Calculations on orthorhombic Sn2PdSr (Cmcm) with DFT (r2SCAN) yield a quadrupole coupling size (Pd) of 49.1 MHz, a highest NQR line (Pd) of 14.3 MHz, a field gradient Vzz (Sn) of 11.4 ×10²¹ V/m² and a field gradient's asymmetry (Sn) of 0.37.
Calculations on Li2CuSb (F-43m) with DFT (r2SCAN) (remark: signs depend on the cell's orientation) yield a Pockels coefficient (r41) of -3.60 pm/V.
With DFT (r2SCAN), we obtain for orthorhombic Ga2Zr (Cmmm) a rms displacement at 298 K (Zr, a) of 0.066 Å, a rms displacement at 298 K (Zr, b) of 0.065 Å, a rms displacement at 298 K (Zr, c) of 0.068 Å, a rms displacement at 298 K (Ga, a) of 0.084 Å, a rms displacement at 298 K (Ga, b) of 0.088 Å and a rms displacement at 298 K (Ga, c) of 0.085 Å.
With r2SCAN+rVV10, we obtain for Si90N10 glass (mass density 2.432 g cm⁻³) (remark: a learned potential made the glass) a Cahill-Pohl minimum thermal conductivity at 300 K of 1.1 W/(m K), a Cahill-Pohl minimum thermal conductivity at high temperature of 1.4 W/(m K), a longitudinal speed of sound of 7.86 km/s and a transverse speed of sound of 4.50 km/s.
With a hybrid's calculation of manganese's light (HSE06 ΔSCF on r2SCAN+U's structure, scaled to measurement), we obtain for triclinic WMg2Pb2Ca2TeO12 (P1) an energy of Mn²⁺'s emission of 1.99 eV.
Calculations on monoclinic InRb3S3 (C2/m) with r2SCAN+rVV10 yield a hole mass (at 9° from [101]) of 3.7 m_e, a hole mass (along b) of 8.3 m_e and a hole mass (at 16° from [10−1]) of 21 m_e.
With r2SCAN+rVV10, we obtain for K2CuVS4 (Fddd) (at 300 K) a median speed (heat carriers along the best direction) of 2.1 km/s and a median lifetime (heat carriers along the best direction) of 2.5 ps.
Calculations on monoclinic SnPtSe4 (C2/m) with r2SCAN+rVV10 yield an elastic constant (C46) of -6.1 GPa.
Calculations on the (110) facet of cubic Mn2TaSi (Fm-3m) (4.1 Å thick film) with HISS (remark: doubtful: it includes the strain energy of another functional's geometry) yield a surface energy of 0.93 J/m².
Calculations on tetragonal Zn6ScY (P4/mmm) with MACE-MPA-0 (machine-learned potential) yield a lowest optical phonon at the zone centre (negative if imaginary) of 15.75 cm⁻¹.
With DFT (r2SCAN), we obtain for rhombohedral BiCa2ScO6 (R3) (+3.38% shear, axes [0001] and [11-20]) a lowest optical phonon at the zone centre (negative if imaginary) of 169.2 cm⁻¹, a mean electronic relative permittivity of 4.401 and a long-wavelength refractive index (mean over directions) of 2.098.
With DFT (r2SCAN), we obtain for K4TcO5 (I4) an electron mass (in the ab plane) of 7.6 m_e and an electron mass (along c) of 22 m_e.
Calculations on hexagonal cadmium hydroxide bromide (P63mc) with HSE06+D3 yield a calculated least direct gap of 2.93 eV, a density of 5.50 g/cm³ and an energy above competing phases of 17 meV/atom.
With r2SCANh, we obtain for triclinic CrZnO3 (P-1) a band gap by r2SCANh of 1.46 eV and an excess of the least direct gap over the band gap by r2SCANh of 0.00 eV.
With DFT (r2SCAN), we obtain for triclinic Ni4Ge5Te3 (P-1) a bulk modulus of 98 GPa.
With sX-LDA, we obtain for cubic PtRb2H6 (Fm-3m) a calculated band gap of 4.25 eV.